AlLaSe2 (P21), same cell size and shape as LaGaSe2; PBE0; calculated Eg: 1.22 eV
NiAs-type TiSe; DFT-r2SCAN; bare Drude plasma energy: 2.07 eV; lowest plasmon excitation energy: 20.43 eV; quasi-static Q_LSPR (−ε1/ε2) at 633 nm: 0.12; total solar absorptance of an opaque surface: 51 %; T_lum (film thickness 10 nm): 42 %; mean interband ε″ (800–2500 nm): 28
TaMg2N3 (C2/m), mobile holes (h⁺); r2SCAN + SOC; absolute Seebeck coefficient S(T = 600 K) at doping level N = 1e+18 cm⁻³: 654 μV/K; absolute Seebeck coefficient S(T = 600 K) at doping level N = 1e+19 cm⁻³: 458 μV/K; absolute Seebeck coefficient S(T = 600 K) at doping level N = 1e+20 cm⁻³: 276 μV/K; absolute Seebeck coefficient S(T = 600 K) at doping level N = 1e+21 cm⁻³: 133 μV/K
RuAgF6 (R-3); DFT-r2SCAN; single-crystal elastic constant C15: 6.4 GPa
SrCrO4 (P21/c); DFT-r2SCAN; rms atomic displacement of strontium per Cartesian direction at 0 K: 0.043 Å; rms atomic displacement of chromium per Cartesian direction at 0 K: 0.041 Å; rms atomic displacement of oxygen per Cartesian direction at 0 K: 0.067 Å
InZn5Ca2 (Cmcm); DFT-r2SCAN; absorptive part of the interband relative permittivity at 3 eV: 9.2; absorptive part of the interband relative permittivity at 5 eV: 4.4
Nb2B3 (Cmcm); PBEsol+DMFT; maximum dynamically screened moment of a d shell in the paramagnetic state: 0.067 μB; max. instantaneous d moment: 1.684 μB; quasiparticle mass enhancement factor m*/mb: 1.064
Zn3CdO4 (Pmn21), Tb(Cd); DFT-HSE06 (remark: further charges may be stable; 4f levels left out); E(0/+1) - E_VBM: 1.96 eV; E_CBM - E(0/+1): 0.02 eV
AuBS2 (C2/c), electrons; r2SCAN + SOC; absolute Seebeck coefficient S(T = 900 K) at doping level N = 1e+18 cm⁻³: -762 μV/K; absolute Seebeck coefficient S(T = 900 K) at doping level N = 1e+19 cm⁻³: -564 μV/K; absolute Seebeck coefficient S(T = 900 K) at doping level N = 1e+20 cm⁻³: -366 μV/K; absolute Seebeck coefficient S(T = 900 K) at doping level N = 1e+21 cm⁻³: -169 μV/K
C12H14Br2N2O4Zn (P-1); r2SCAN+rVV10; volume per atom: 10.7 Å3/atom
K2B12H12 (Fm-3); DFT-r2SCAN; average Bader charge of K: 0.89 e; average Bader charge of B: 0.50 e; average Bader charge of H: -0.65 e
Ga2AuCuZr2 (P3m1); DFT-r2SCAN; calculated band gap including spin-orbit coupling: 0.00 eV
MnZn4Te4Se (I-4); r2SCAN+rVV10; single-crystal elastic constant C16: 7.7 GPa
Bi2La4O9 (P1), O(i), under the most favorable growth conditions for the defect; r2SCAN with HSE06 band edges (remark: further charges may be stable); formation energy ΔEf with the Fermi level at the center of the bandgap: -1.15 eV
Mo2TaSe6 (C2/m); r2SCAN+rVV10; EFG Vzz (Ta): -15.2 ×10²¹ V/m²; EFG asymmetry (Ta): 0.03; modulus of the tantalum nuclear quadrupole coupling e²Qq/h: 1166 MHz; highest Ta NQR frequency: 250 MHz; EFG Vzz (Mo): -8.85 ×10²¹ V/m²; EFG asymmetry (Mo): 0.07
CdPbF4 (P4/mmm); DFT-r2SCAN; directional harmonic mean hole mass ⟨1/mh*⟩⁻¹: 2.291 mₑ; Hill-averaged shear modulus GH: 27.46 GPa; VRH-averaged elastic modulus E: 75.09 GPa; Poisson's ratio from the Hill-averaged bulk and shear moduli: 0.367; polycrystalline P-wave velocity: 4.241 km s⁻¹
Ni10NbLa (Pmmm); r2SCAN + SOC; orbital moment per Nb atom (M ∥ c): -0.003 μB; Nb orbital moment for magnetization along the b axis: -0.002 μB
ZrHf5C2P2 (Amm2), +1.5% equibiaxial strain in (100); PET-OMat-S (machine-learned potential); volume per atom: 16.4 Å3/atom
SiC (Pbca); DFT-r2SCAN; energy relative to the most stable decomposition products: 91 meV atom⁻¹
HgCd2Se3 (Cc), electrons; HSE06 + SOC; absolute Seebeck coefficient S(T = 900 K) at doping level N = 1e+18 cm⁻³: -320 μV/K; absolute Seebeck coefficient S(T = 900 K) at doping level N = 1e+19 cm⁻³: -150 μV/K
AgCoTi2 (P4/mmm); DFT-r2SCAN; bare Drude plasma energy: 4.25 eV; unscreened plasma energy (minimum over polarisation directions): 3.78 eV; lowest plasmon excitation energy: 12.96 eV; quasi-static Q_LSPR (−ε1/ε2) at 633 nm: 0.01; total solar absorptance of an opaque surface: 43 %; T_lum (film thickness 10 nm): 29 %
ZnIrRu2Si2 (P-3m1); DFT-r2SCAN; calculated density: 11.25 g/cm^3; energy relative to the most stable decomposition products: -5 meV atom⁻¹; crystal binding energy relative to isolated atoms: 5.64 eV per atom; D(EF): 0.19 per eV per atom
Na (110) on RbDyO2 (0001); r2SCAN+rVV10 with HSE06 band edges (remark: this method failed a lab check: a barrier's change between two metals on one substrate; 4f levels left out); φBn: 4.29 eV; φBp: 0.742 eV
VTiCrS4 (Cm); DFT-r2SCAN; average Bader charge of Cr: 1.36 e; average Bader charge of Ti: 1.70 e; average Bader charge of V: 1.36 e; average Bader charge of S: -1.10 e
Al2Ir2CoTi2Li (P-4m2); DFT-r2SCAN; formation enthalpy: -0.84 eV per atom
SrSb2O6 (11-20) with a SrF2 (111) overlayer; r2SCAN+rVV10; work of interfacial separation: 1.05 J m⁻²; minimum atom–atom distance between film and substrate: 2.02 Å; interface dipole: -0.965 eV
MoWSe2Te2, W(Mo) (q = 0) in a sheet, 36-atom supercell; DFT-PBEsol; electron affinity χ: 3.77 eV
Al9Ir2 (P21/c); DFT-r2SCAN; volume per atom: 16.1 Å3/atom; vs expt.: volume = 16.23 Å³/atom (diffraction)
Pt3P2S8 (P-3m1); r2SCAN+rVV10; ab-plane hole mass: 2.0 mₑ; c-axis hole mass mh,c: 8.2 mₑ
Y4PSe3 (Cmmm); DFT-r2SCAN; EFG Vzz (P): 0.32 ×10²¹ V/m²; EFG asymmetry (P): 0.46
C15H14Cl2FNO3 (P-1); r2SCAN+rVV10 shifted to the HSE06 gap; photon energy at which the direct absorption coefficient reaches 1 μm⁻¹: 4.33 eV; calculated optical absorption onset relative to Eg: 0.05 eV; photon energy at which the direct absorption coefficient reaches 10 μm⁻¹: 4.33 eV; coefficient of direct absorption for 589 nm light: 0.00 per μm; ideal solar cell efficiency for a 0.5 μm thick absorber with direct absorption only: 0.0 %
ZnPd9Cr2 (P4/mmm); DFT-r2SCAN; magnetic moment per atom: 0.00 μB/atom